Computed values

orthorhombic CuIr₂La₂ in Immm, orthorhombic by r2SCAN -> mean interband ε2 from 800 to 2500 nm 28
tetragonal AlIn₂Sb₃ in I-4m2, tetragonal by r²SCAN+rVV10 and r²SCAN -> electron Frohlich coupling 0.049, electron polaron binding 1.2 meV, electron polaron mass 0.047 m_e, hole Frohlich coupling 0.112, hole polaron binding 2.8 meV, hole polaron mass 0.26 m_e
orthorhombic MgSrBaAsP in Cmc2₁, orthorhombic by r²SCAN+rVV10 -> energy above hull 0.0 meV/atom, cohesive energy 3.79 eV/atom, density 4.03 g/cm³
orthorhombic Cu₂Rb₃Cl₇ in Ccce, orthorhombic, (001) surface, terminated by 2 Cl, with Rb₃Cu₂Cl₃ beneath by r²SCAN+rVV10 -> surface energy 0.26 J/m2
Yb2CuOsO6 in C2/m by r²SCAN+U -> states at the Fermi level 1.17 per eV per atom
hexagonal AuTi₆As₂ in P-62m, hexagonal by r2SCAN -> elastic constant (C11) 252 GPa, elastic constant (C12) 109 GPa, elastic constant (C13) 99.5 GPa, elastic constant (C33) 199 GPa, elastic constant (C44) 85.8 GPa
Rh2O3 in Pbcn, interstitial Rh by r²SCAN with HSE06 band edges -> transition level above valence band (+1/0) 1.82 eV, transition level below conduction band (+1/0) 0.72 eV
α-cobalt(II) metavanadate in C2/m, monoclinic by r²SCAN+U -> volume 11.2 Å³/atom; vs observed: CoV2O6 (C2): volume 11.12 Å³/atom (diffraction)
monoclinic Nb₂LaO₆ in C2/m, monoclinic by r2SCAN -> quadrupole coupling size (Nb) 36.0 MHz, highest NQR line (Nb) 5.68 MHz
hexagonal Co₃RuLa₂ in P6₃/mmc, hexagonal, (10-10) surface, slab thickness = 4.4 Å by PBEsol -> work function 2.42 eV
hexagonal GaYO₃ in P6₃/mmc, hexagonal, hole-type charge carriers by r²SCAN + spin-orbit coupling -> highest power factor over relaxation time (600 K) 37 ×10¹⁰ W/(m K² s), highest power factor over relaxation time (900 K) 54 ×10¹⁰ W/(m K² s)
beta-cadmium diphosphide in P4₃2₁2, tetragonal, P vacancy (V_P), 8b (0.02 0.02 0.63), allowed μ_i giving the lowest defect E_form by r²SCAN with HSE06 band edges (remark: further charges may be stable) -> formation energy with Fermi level in mid gap 2.07 eV
monoclinic AmRa₂F₈ in C2/m, monoclinic by r2SCAN -> volume 16.6 Å³/atom
cubic scandium sesquioxide, N dopant on an O site (N_O) by HSE06 (remark: further charges may be stable) -> transition level above valence band (0/-1) 2.21 eV, transition level below conduction band (0/-1) 3.50 eV
tetragonal Al₂Ni₉Mg in P4/mmm, tetragonal by r2SCAN -> energy of formation -0.29 eV/atom
orthorhombic Sn₃Au₂Ba₃ in Cmcm, orthorhombic by r2SCAN -> plasma frequency 2.05 eV, rms Fermi velocity 2.69 ×10⁵ m/s, resistivity times mean free path 36.3 ×10⁻¹⁶ Ω m², lowest plasma frequency 1.37 eV, highest plasma frequency 2.79 eV, resistivity times mean free path along best axis 22.5 ×10⁻¹⁶ Ω m²
rhombohedral AlZnScO₄ in R3m, rhombohedral by r2SCAN -> lowest optical phonon at the zone centre (negative if imaginary) 111.9 cm⁻¹, lattice thermal conductivity across the c axis at 300 K 21.85 W/(m K), mean lattice thermal conductivity at 300 K with a single isotope of each element 18.72 W/(m K)
rhombohedral WTaCa₂O₆ in R3, rhombohedral by r²SCAN+U -> Curie Weiss temperature -157 K
monoclinic zirconium(IV) fluoride (ZrF₄) in C2/c, monoclinic by r2SCAN -> static permittivity 12.6
orthorhombic TiNaCsO₃ in Cmcm, orthorhombic, Ti-on-Na antisite (Ti_Na) by r²SCAN with HSE06 band edges -> transition level above valence band (+3/+2) 3.11 eV, transition level below conduction band (+3/+2) 2.05 eV, transition level above valence band (+2/+1) 3.86 eV, transition level above valence band (+1/0) 4.34 eV, transition level below conduction band (+1/0) 0.82 eV
monoclinic Ag₃BrCl₃ in P2₁/m, monoclinic by r²SCAN+rVV10 -> mean Bader charge (Ag) 0.68 e, mean Bader charge (Br) -0.37 e, mean Bader charge (Cl) -0.55 e
ScHf3Al8 in P3m1 by r2SCAN -> mean interband ε2 from 800 to 2500 nm 44
cubic HgK₂Se in Fm-3m, cubic by PET-MAD-S 1.6 (machine-learned potential) -> lowest optical phonon at the zone centre (negative if imaginary) 45.36 cm⁻¹
rhombohedral Al₄BAs₅ in R3m, rhombohedral by PBEsol -> volume 21.0 Å³/atom
hexagonal CuPd₄La in P-6m2, hexagonal by r2SCAN -> nearest neighbours (Pd–Cu) 2.64 Å, nearest neighbours (Pd–Pd) 2.65 Å, nearest neighbours (La–Pd) 3.10 Å
MgScCrS4 in Imma by r²SCAN shifted to the HSE06 gap -> refractive index at 589 nm (along a) 2.74, refractive index at 589 nm (along b) 2.70, refractive index at 589 nm (along c) 2.68
monoclinic Bi₂Sr₆NSe in P2₁/c, monoclinic by r²SCAN+rVV10 -> states at the Fermi level per eV per atom of its element (Sr 4d) 0.58, states at the Fermi level per eV per atom of its element (Bi 6s) 0.070, states at the Fermi level per eV per atom of its element (Bi 6p) 0.075, states at the Fermi level per eV per atom of its element (N 2p) 0.027, states at the Fermi level per eV per atom of its element (Se 4p) 0.025
tetragonal Ga₃Cu₄MgY₂ in P-4m2, tetragonal by r2SCAN -> interband ε2 (3 eV) 9.2, interband ε2 (5 eV) 7.2
monoclinic Ga₂Zn₂Cu₂Sc in C2/m, monoclinic by r2SCAN -> bulk modulus 96 GPa
PtAu2 in P-3m1 by LDA -> density of states within about 0.2 eV of the Fermi level 0.401 states/eV per atom, mean Fermi velocity 8.202 10⁵ m/s
monoclinic In₃Ni₂La₃ in C2/m, monoclinic, (001) surface, terminated by a half layer of In, with La beneath by r2SCAN -> work function 2.99 eV
rhombohedral WMgF₆ in R-3, rhombohedral by HSE06 -> sizes of the largest moments within atomic spheres (W) 0.96 μB